First-principles data

Crystal; Space group; Case; observed; Method; Remark; Result
Ti2Rh; I4/mmm; -2.4% biaxial strain in the (001) plane; -; DFT (PBEsol); -; lowest zone-centre optic mode frequency (negative when imaginary) 184.5 1/cm
Sr₃Fe₂O₇; I4/mmm; -; ordered moment = 3.58 μB (for Fe, give or take 0.11, the in-plane moment of an elliptical helix, smaller along c, at 10 K, by neutron diffraction, on a single crystal); r2SCAN+U; -; Fe atomic magnetic moment μ(Fe) 3.48 μ_B
YAl2Sn2; Cmcm; -; -; r2SCAN meta-GGA; -; "number of 4d electrons per yttrium atom in filled states 2.4; E_F-referenced center of mass of the occupied Y 4d partial DOS -2.66 eV; number of 3p electrons per aluminum atom in filled states 2.0; E_F-referenced center of mass of the occupied Al 3p partial DOS -4.31 eV; number of 5s electrons per tin atom in filled states 1.4; E_F-referenced center of mass of the occupied Sn 5s partial DOS -7.31 eV"
RaBe₂Si₂O₇; Pmn2₁; -; -; r2SCAN meta-GGA; -; "shortest Be–O bond length 1.59 Å; shortest Si–O bond length 1.61 Å; shortest Ra–O bond length 2.84 Å"
La8Mg; I4/mmm; -; -; r2SCAN meta-GGA; -; "plasma frequency ω_p 3.12 eV; root-mean-square Fermi velocity 3.06 ×10⁵ m/s; ρ_0λ product 16.7 ×10⁻¹⁶ Ω m²; lowest free-carrier plasma energy 2.89 eV; largest intraband plasma frequency 3.52 eV; ρ_0λ along the best axis 12.8 ×10⁻¹⁶ Ω m²"
MnSe2O5; Pbcn; -; -; r2SCAN+U shifted to the HSE06 gap; -; "photon energy hν at the 1 per micron onset of direct absorption 3.74 eV; theoretical blueshift of the absorption onset from the bandgap 0.18 eV; photon energy hν at the 10 per micron onset of direct absorption 5.01 eV; direct absorption coefficient at 589 nm 0.00 per μm; ideal solar conversion efficiency of a 0.5 micron thick PV cell without phonon-assisted absorption 0.4 %"
CoPtSn₄; P4/mmm; -; -; Eliashberg theory (on r2SCAN's linear response, with PBEsol's spin-orbit correction); -; "Sommerfeld constant from r2SCAN with any spin-orbit coupling correction included 5.42 mJ/(mol K²); superconducting transition temperature from anisotropic Eliashberg theory in r2SCAN, including any correction for spin-orbit coupling 0.0 K; electron-phonon coupling constant λ 0.29; T_c (isotropic Migdal–Eliashberg) 0.0 K; λ × mean-squared phonon energy from r2SCAN (SOC correction included, if any) 69 meV²; α²F-weighted log-average phonon energy from r2SCAN, including any correction for SOC 12.9 meV"
Sb₂Te₃ (antimony telluride); P3̄m1; atomically thin sheet, 2L; -; PET-OMAD-S+D3(BJ) (machine-learned potential); -; cleaving energy 0.71 J/m²
BiIn24Al7N32; P1; -; -; r2SCANh; -; formation energy from the elements -0.35 eV per atom
pseudobrookite-type Ga₂TiO₅; -; -; -; r2SCAN shifted to the HSE06 gap; -; "photon energy hν at the 1 per micron onset of direct absorption 5.03 eV; theoretical blueshift of the absorption onset from the bandgap 0.39 eV; photon energy hν at the 10 per micron onset of direct absorption 5.14 eV; direct absorption coefficient at 589 nm 0.00 per μm; ideal solar conversion efficiency of a 0.5 micron thick PV cell without phonon-assisted absorption 0.0 %"
Rb₂Nb₂P₂S₁₁; P2₁/m; -; -; HSE06 hybrid DFT; -; "theoretical smallest direct band-gap energy E_g,dir 2.11 eV; theoretical electronic band gap E_g with SOC included 2.11 eV"
CrNiRhPt; Pmmm; -; -; r2SCAN meta-GGA; -; "width of the hyperbolic frequency range 0.00 eV; interband ε_2 averaged over 800–2500 nm 38"
MgH₄C₄O₆; I222; -; -; r2SCAN meta-GGA; -; "number of 1s electrons per hydrogen atom in filled states 0.5; centroid of the occupied H 1s PDOS (E_VBM = 0) -5.93 eV; number of 2p electrons per carbon atom in filled states 2.2; centroid of the occupied C 2p PDOS (E_VBM = 0) -5.73 eV; number of 2p electrons per oxygen atom in filled states 4.8; centroid of the occupied O 2p PDOS (E_VBM = 0) -3.46 eV"
Sr₂C₃; Fdd2; -; -; r2SCAN meta-GGA; -; formation energy from the elements -0.15 eV per atom
CoPt2S4; Imma; -; -; r2SCAN meta-GGA; -; "unscreened free-carrier plasma energy ħω_p 2.88 eV; unscreened plasma energy (minimum over polarisation directions) 2.67 eV; energy of the lowest plasmon mode 0.73 eV; spectral width of the transmission window above the plasmon 0.00 eV; solar-weighted absorptance of an optically thick sample 51 %; VLT (10 nm film) 24 %"
Tm₂NiSn₆; Cmmm; -; -; r2SCAN meta-GGA; metallic, and in good metals electrons carry most of the heat; "electronic thermal conductivity from the Wiedemann–Franz law at 300 K 43 W/m-K; Pugh's ratio B/G 1.63; longitudinal speed of sound 3.86 km/s; transverse sound velocity 2.24 km/s; mean sound speed 2.49 km/s; θ_D 258 K; κ_ph,min 0.56 W/m-K"
Ni; Fm-3m; at 600 K; -; r2SCAN meta-GGA; -; "size of cubic forces relative to harmonic forces in per cent for classical thermal motion 22; four-phonon percentage of the total scattering rate of heat-carrying phonons 29; percentage of κ_lat carried by phonon coherences 1"
SrHgSn; P63mc; -; -; r2SCAN+rVV10; -; bulk modulus K 44 GPa
AgPb₂IrO₆; R3; -; -; r2SCAN meta-GGA; -; unsigned on-site spin magnetic moment (Ir, w/ SOC) 0.32 μ_B
MgIn2(BO3)2; P-1; at 300 K; -; r2SCAN meta-GGA; -; "median group velocity of heat-carrying phonons along the direction of highest thermal conductivity 2.1 km/s; τ_median of heat carriers along the axis of largest κ 6.4 ps"
MgCd₄Se₅; I4̄; Sb at the Se position (next to 4 Cd), 1/15 substitution; -; HISS; -; "theoretical largest E_g near the Fermi energy 0.856 eV; theoretical highest occupied to lowest unoccupied eigenvalue gap 0.699 eV; M_tot per cell 1 μ_B; maximum atom-resolved spin moment 0.347 μ_B"
Bi₈Zr₃Ti₅O₂₈; P1; -; -; HSE06 hybrid DFT; -; "theoretical smallest direct band-gap energy E_g,dir 4.08 eV; theoretical electronic band gap E_g with SOC included 3.76 eV; crystal density 7.24 g/cc; E_hull (compound itself excluded from the hull) 27 meV/atom"
Ca₂In₃Ga; P3m1; -; -; r2SCAN meta-GGA; -; "imaginary part of the interband dielectric function at 3 eV 16; imaginary part of the interband dielectric function at 5 eV 3.6"
Ir₂ZrIn; I4/mmm; -; -; r2SCAN meta-GGA; -; "dip position in the reflection spectrum 590 nm; reflectivity at the dip 47 %"